Calculated properties

## FeLaGe3 (I4mm)
DFT-r2SCAN results
CV,m at 50 K: 41.5 J/(mol K)
CV,m at 100 K: 84.5 J/(mol K)
CV,m at 200 K: 111.0 J/(mol K)
CV,m at 298 K: 118.0 J/(mol K)
CV,m at 600 K: 123.0 J/(mol K)
CV,m at 1000 K: 124.0 J/(mol K)

## In3Pd5Ba2 (Ibam)
DFT-r2SCAN results
energy above the hull (EAH): 75 meV atom⁻¹
crystal binding energy relative to isolated atoms: 3.81 eV atom⁻¹
Fermi-level density of states: 0.44 per eV per atom
band-structure Sommerfeld coefficient γ_band: 10.3 mJ/(mol K²)
mass per unit volume: 8.10 g cm⁻³

## MgNb4O10 (P1)
DFT-r2SCAN results
vibrational entropy S_vib at T = 50 K: 10 J/(mol K)
vibrational entropy S_vib at T = 100 K: 50 J/(mol K)
vibrational entropy S_vib at T = 200 K: 156 J/(mol K)
vibrational entropy S_vib at T = 298 K: 256 J/(mol K)
vibrational entropy S_vib at T = 600 K: 477 J/(mol K)
vibrational entropy S_vib at T = 1000 K: 658 J/(mol K)

## PdV2O6 (C2/c)
DFT-r2SCAN results
CV,m at 50 K: 31.5 J/(mol K)
CV,m at 100 K: 74.7 J/(mol K)
CV,m at 200 K: 131.4 J/(mol K)
CV,m at 298 K: 162.9 J/(mol K)
CV,m at 600 K: 202.5 J/(mol K)
CV,m at 1000 K: 216.0 J/(mol K)

## V2Ca3Si3O12 (P-1)
r2SCAN+U results
vibrational entropy S_vib at T = 50 K: 8 J/(mol K)
vibrational entropy S_vib at T = 100 K: 46 J/(mol K)
vibrational entropy S_vib at T = 200 K: 170 J/(mol K)
vibrational entropy S_vib at T = 298 K: 290 J/(mol K)
vibrational entropy S_vib at T = 600 K: 570 J/(mol K)
vibrational entropy S_vib at T = 1000 K: 808 J/(mol K)

## Ti2AlN (R3m)
PBEsol+DMFT results
Sommerfeld coefficient: 5.128 mJ/(mol K²)
expt.: Ti2AlN (MAX phase, P63/mmc): Sommerfeld coefficient = 5.92 mJ/(mol K²) (low-temperature heat capacity)

## Ga3Sr3SbSi2O14 (P321)
DFT-r2SCAN results
CV,m at 50 K: 76 J/(mol K)
CV,m at 100 K: 186 J/(mol K)
CV,m at 200 K: 329 J/(mol K)
CV,m at 298 K: 414 J/(mol K)
CV,m at 600 K: 518 J/(mol K)
CV,m at 1000 K: 552 J/(mol K)

## PaKTe2 (R-3m)
r2SCAN+rVV10 results
energy above the hull (EAH): 17 meV atom⁻¹
crystal binding energy relative to isolated atoms: 4.34 eV atom⁻¹
Fermi-level density of states: 0.39 per eV per atom
band-structure Sommerfeld coefficient γ_band: 3.72 mJ/(mol K²)
mass per unit volume: 6.19 g cm⁻³
SOC-corrected formation energy: -1.135 eV atom⁻¹

## Bi2Pd (C2/m)
PBEsol+DMFT results
Sommerfeld coefficient: 3.171 mJ/(mol K²)
expt.: Bi2Pd (I4/mmm): Sommerfeld coefficient = 7.38 mJ/(mol K²) (at a low temperature, by relaxation calorimetry, on a single crystal)

## NiCoFeCr (Pm)
DFT-r2SCAN results
energy above the hull (EAH): 219 meV atom⁻¹
crystal binding energy relative to isolated atoms: 4.28 eV atom⁻¹
Fermi-level density of states: 0.72 per eV per atom
band-structure Sommerfeld coefficient γ_band: 6.76 mJ/(mol K²)
mass per unit volume: 8.17 g cm⁻³
expt.: NiCoFeCr (fcc, Fm-3m): density = 8.229 g/cm³ (polycrystal)

## PtPdBaAs2 (I4/mmm)
DFT-r2SCAN results
energy above the hull (EAH): 10 meV atom⁻¹
crystal binding energy relative to isolated atoms: 4.40 eV atom⁻¹
Fermi-level density of states: 0.39 per eV per atom
band-structure Sommerfeld coefficient γ_band: 4.55 mJ/(mol K²)
mass per unit volume: 9.25 g cm⁻³
SOC-corrected formation energy: -0.881 eV atom⁻¹

## IrLaGe2 (Immm)
DFT-r2SCAN results
energy above the hull (EAH): 28 meV atom⁻¹
crystal binding energy relative to isolated atoms: 5.57 eV atom⁻¹
Fermi-level density of states: 0.42 per eV per atom
band-structure Sommerfeld coefficient γ_band: 3.96 mJ/(mol K²)
mass per unit volume: 9.64 g cm⁻³
SOC-corrected formation energy: -0.865 eV atom⁻¹